First-principles data

| Crystal | Space group | Case | experiment | Method | Calculated VBM–CBM gap [eV] |
|---|---|---|---|---|---|
| monoclinic gold rhodium telluride AuRhTe₄ | C2/m | - | - | hybrid DFT (HSE06) | 0.00 |
| Zr2N2Te | Cmcm | - | - | DFT (r2SCAN) | 0.00 |
| tetragonal K₂MnCl₄Br₂ | I4/mmm | under biaxial strain of +2.4% in the (001) plane, other dimensions fixed | - | DFT (r2SCAN) | 0.78 |
| orthorhombic strontium manganese plutonium nitride SrMnPu₂N₄ | Cmcm | - | - | hybrid DFT (HSE06) | 1.31 |
| orthorhombic Mg₃Al₇Si₄O₂₂ | Amm2 | - | - | hybrid DFT (HSE06) | 3.13 |
| alpha-SnO | P4/nmm | - | band gap = 0.7 eV (indirect, optical absorption) | PBE+D3 | 0.00 |
| rhombohedral ordered In₀.₄Ga₀.₂Al₀.₄As | R3m | same cell size and shape as In₂GaAl₂P₅ | - | hybrid DFT (HSE06) | 1.51 |
| orthorhombic ordered Sr₀.₅Ca₀.₅Co₂Ge₂ | Cmmm | - | - | optB88-vdW | 0.00 |
| hexagonal Zr-Ta compound ZrTa₂ | P6₃/mmc | (101̄0)-oriented surface, 14.4 Å thick layer | - | r²SCAN+D3(BJ) | 0.00 |
| orthorhombic ordered Cd₂Se₀.₅S₀.₅Po | Aem2 | - | - | HISS | 0.86 |
| tetragonal B₂CS | I4̄2d | (110)-oriented surface, 8.8 Å thick layer | - | DFT (LDA) | 0.73 |
| orthorhombic potassium europium tantalum oxide K₂EuTa₅O₁₅ | Pbam | - | - | hybrid DFT (HSE06) | 2.30 |
| tetragonal CsMoO₃F | I4̄2m | - | - | hybrid DFT (HSE06) | 2.88 |
| In5NAs3Sb | R3m | - | - | DFT-PBEsol | 0.00 |
| tetragonal Rb₂HgGeTe₄ | I4̄2m | - | - | r²SCAN+rVV10 | 0.61 |
| monoclinic HgZnP₂O₇ | C2 | - | - | hybrid DFT (HSE06) | 3.89 |
| hexagonal caesium magnesium chloride (CsMgCl₃) | P6₃/mmc | - | band gap = 8.5 eV | hybrid DFT (HSE06) | 6.80 |
| tetragonal Mg-Cu-Al compound Mg₃Cu₄Al | P4/mmm | same cell size and shape as Mg₃Rh₄Al | - | hybrid DFT (HSE06) | 0.00 |
| SrCuZn | P4/nmm | - | - | hybrid DFT (HSE06) | 0.00 |
| orthorhombic ordered Ga₀.₂₅Al₀.₇₅Sb | Pmn2₁ | - | - | HSE06+D3 | 1.35 |
| tetragonal LaSbTe | P4/nmm | - | - | hybrid DFT (HSE06) | 0.00 |
| Mg2CdZnS4 | I-42m | - | - | DD-RSH-CAM with spin-orbit coupling | 4.27 |
| C12H20CoN2O12 | C2/m | at 1 GPa | - | hybrid DFT (HSE06) | 3.00 |
| triclinic lanthanum platinum iodide La₆PtI₁₀ | P1̄ | - | - | hybrid DFT (HSE06) | 0.47 |